Computed values

non-crystalline N40O20Si40, C replacing O (C_O), mean over sites | HSE06 (remark: this method missed its lab check in oxides; a learned potential made the glass) | vertical (Franck–Condon) -1 → 0 transition level above the VBM: 0.75 eV | energy separation from the vertical -1 → 0 level up to the conduction band edge: 4.04 eV | vertical (Franck–Condon) -1 → -2 transition level above the VBM: 4.26 eV | energy separation from the vertical -1 → -2 level up to the conduction band edge: 0.42 eV | vertical (Franck–Condon) -2 → -1 transition level above the VBM: 1.84 eV | energy separation from the vertical -2 → -1 level up to the conduction band edge: 2.84 eV
triclinic MoBa2O5 (space group No. 1), (001) face, terminated by O over Ba, O and Ba, from the bulk band edges | HSE06 | surface electron affinity χ: 2.12 eV
orthorhombic Sn5In2Mg (space group No. 44) | r²SCAN | mean Bader effective charge Q_B of Mg: 1.44 e | mean Bader effective charge Q_B of In: 0.04 e | mean Bader effective charge Q_B of Sn: -0.30 e
B1 AgCl | rev-vdW-DF2 | ΔH_f: -0.54 eV atom⁻¹; vs experiment: formation enthalpy -127.07 kJ/mol (298.15 K)
trigonal AlLaSi2 (space group No. 164) | PBEsol | DOS within ~0.2 eV of E_F: 0.310 states/eV per atom
orthorhombic Ba5As2O2 (space group No. 46), conduction electrons | HSE06 + SOC | Seebeck coefficient S at T = 600 K and doping concentration 1e+18 cm⁻³: -463 uV/K | Seebeck coefficient S at T = 600 K and doping concentration 1e+19 cm⁻³: -274 uV/K | Seebeck coefficient S at T = 600 K and doping concentration 1e+20 cm⁻³: -140 uV/K | Seebeck coefficient S at T = 600 K and doping concentration 1e+21 cm⁻³: -50 uV/K
orthorhombic Lu3B5O12 (space group No. 53), interstitial B (B_i) | r2SCAN with HSE06 band edges (remark: further charges may be stable) | unpaired electron count at charge +3: 0.00 | unpaired electron count at charge +2: 1 | unpaired electron count at charge +1: 0.00 | unpaired electron count at charge -1: 0.00 | unpaired electron count at charge -2: 1 | unpaired electron count at charge -3: 0.00
orthorhombic C3H6AgClN4 (space group No. 62) | r2SCAN+rVV10 | atomic volume: 10.7 A^3/atom; vs experiment: volume 11.16 Å³/atom (100 K, diffraction)
P63/mcm Y5Si3(10-10) on R-3m PdCoO2(01-12), fit 3 | r2SCAN+rVV10 | work of separation: 3.28 J/m^2 | shortest interatomic distance across the interface: 2.14 Å | CPD: -2.10 eV
orthorhombic MgTe2F10 (space group No. 72) | r2SCAN+rVV10 | splitting of the top two valence bands: 0.00 eV
monoclinic In3LaS6 (space group No. 11) | HSE06 | atomic volume: 22.5 A^3/atom
IrCuZnGa (space group I-4m2) | HSE06 | calculated band gap: 0.00 eV